Within PBEsol, Sr₂SnS₃F₂ (Pnma) is found to have an average volume per atom of 20.4 Å^3/atom. Experiment gives it a volume of 20.79 Å³/atom (diffraction).
Within r2SCAN, LaPd6Te2 (I4mm) is found to have an average volume per atom of 20.4 Å^3/atom.
Cd₃SbI₃ (Pm-3m) was studied in PBEsol, where its average volume per atom equals 31.2 Å^3/atom.
Within r2SCAN, ferroelectric lithium metaniobate is found to have an average volume per atom of 10.6 Å^3/atom. Experimentally, it has a volume of 10.55 Å³/atom (diffraction).
Within r2SCAN+rVV10, silver cadmium tin sulfide (Ag₂CdSnS₄) (Pm) is found to have an average volume per atom of 24.4 Å^3/atom.
Within PBEsol, corundum-type In2O3 (R-3c) (+0.75% biaxial strain in the (11-20) plane) is found to have an average volume per atom of 12.9 Å^3/atom. In experiments on unstrained In2O3 (R-3c), the volume is 12.61 Å³/atom (diffraction).
Within r2SCAN, scandium gallium oxide (ScGa₃O₆) (Pna2₁) is found to have an average volume per atom of 10.8 Å^3/atom.
Within r2SCAN+rVV10, N₂SeS₂O₂ (C2/c) is found to have an average volume per atom of 17.4 Å^3/atom.
Within r2SCAN, manganese osmium aluminum germanide (MnOs₂Al₃Ge₂) (P4/mmm) is found to have an average volume per atom of 13.8 Å^3/atom.
LaPtAuCd2 (P4/nmm) was studied in PET-MAD-S 1.6 (machine-learned potential), where its average volume per atom equals 22.7 Å^3/atom.
intermetallic FeCoPt₆ (Fm-3m) was studied in GAM, where its average volume per atom equals 15.0 Å^3/atom.
Within HSE06, Ti3Si4C7 (R3m) is found to have an average volume per atom of 11.4 Å^3/atom.
η-Ti₃N₂ was studied in HSE06, where its average volume per atom equals 11.0 Å^3/atom.
intermetallic Sr₂MgGa₃ (Cm) was studied in HSE06, where its average volume per atom equals 25.6 Å^3/atom.
Ca₆AsP₂N (P2₁/c) was studied in r2SCAN, where its average volume per atom equals 24.7 Å^3/atom.
double perovskite barium indium tantalate was studied in PET-OMat-S (machine-learned potential), where its average volume per atom equals 14.8 Å^3/atom.